With HSE, we obtain for Hf3Ca2S8 (C2/m) a computed Eg (direct) of 2.62 eV, a computed band gap with SOC of 2.43 eV and a computed minimum vertical band gap in the presence of SOC of 2.59 eV.
Calculations on a (10-17)-oriented surface of SbSiSe3 (R-3) (Se termination above Se (out of SiSe), Si (out of SiSe), SbSe and Se, from the bulk band edges) with HSE yield a surface EA of 4.28 eV.
With r²SCAN, we obtain for Np2H4S (R-3m) an average electron effective mass of 0.89 mₑ.
Calculations on Cu2LaAs2O4Se2 (C2/m) with r²SCAN yield a Drude plasma frequency of 1.72 eV, a root-mean-square Fermi velocity of 2.91 ×10⁵ m/s, a resistivity–mean free path product (ρλ) of 49.1 ×10⁻¹⁶ Ω m², a minimum plasma energy ħω_p of 0.09 eV, a maximum plasma energy ħω_p of 2.13 eV and a resistivity scaling figure of merit ρλ for the best axis of 32.7 ×10⁻¹⁶ Ω m².
As measured, GdSi (Pnma) has a = 7.973, b = 3.858, c = 5.753 Å (diffraction, on the paper's own axes). With RPBE, we obtain for GdSi (Pnma) an a of 8.085 Å, a cell length b of 3.897 Å and a c-axis lattice parameter of 5.813 Å.
With r2SCAN+SOC, we obtain for Mg2NbNi3Sb3 (Cc) an electronic band gap at the r2SCAN+SOC level of 0.52 eV.
Calculations on EuFe2Al8 (Pbam) with r²SCAN yield a n(Eu 5d) per atom summed over filled states of 2.1, a barycentre of the filled part of the Eu 5d band referenced to the Fermi energy of -2.86 eV, a n(Eu 4f) per atom summed over filled states of 6.8, a barycentre of the filled part of the Eu 4f band referenced to the Fermi energy of -0.55 eV, a n(Fe 3d) per atom summed over filled states of 7.1 and a barycentre of the filled part of the Fe 3d band referenced to the Fermi energy of -1.98 eV.
Calculations on IrRhMoNb (Pmmm) with r²SCAN yield a free-carrier plasma energy without interband screening of 7.65 eV, an energy of the lowest plasmon mode of 12.65 eV, a fraction of incident sunlight absorbed by an opaque specimen of 34 %, a luminous transmittance of a 10 nm thick film of 11 %, a bandwidth of hyperbolic dispersion of 0.00 eV and an average imaginary part of the interband relative permittivity (800–2500 nm) of 25.
Calculations on WBa3O6 (R-3) with r²SCAN yield an αe of 3.21, a stabilisation energy of the electron polaron of 205 meV, an electron-polaron mass m_pol of 2.2 mₑ and a mean longitudinal optical phonon energy of 61 meV.
Calculations on CrNbGe (P-62m) with r²SCAN yield a m(Nb) of -0.41 μ_B and a m(Cr) of 2.68 μ_B.
With r²SCAN, we obtain for BaCu2TiS4 (I222) an average electron effective mass of 1.60 mₑ.
Calculations on FeTi4 (I4/m) with r²SCAN yield a modulus of rigidity of 47.9 GPa, an E of 126 GPa, a Poisson's coefficient ν of 0.32, a theoretical density of 5.29 g/cm^3, a modulus of hydrostatic compression of 114 GPa and a universal anisotropy of 0.90.
With r2SCAN+rVV10 shifted to the HSE06 gap, we obtain for PaAuCl6 (P-1) a principal refractive index at 589 nm (axis inclined 39° to c) of 1.95, a principal refractive index at 589 nm (33° from b) of 1.98 and a principal refractive index at 589 nm (axis inclined 55° to c) of 2.13.
Calculations on Cd3MgTe4 (I-42m) with AM05 yield a computed bandgap energy of 1.19 eV.
With PET-OMAD-S (machine-learned potential), we obtain for TlRbCs2Cl4 (I4/mmm) (-1% [001] uniaxial strain) a lowest zone-centre optic mode frequency (negative when imaginary) of -57.18 cm^-1.
With DD-RSH-CAM, we obtain for V_Cl in GaTeCl (Pnnm) a (0/+) thermodynamic transition level above the valence band edge of 1.94 eV, a donor ionization energy (0/+) of 1.66 eV, an acceptor ionization energy (-/0) of 2.09 eV and a (-/0) thermodynamic transition level below the conduction band edge of 1.51 eV.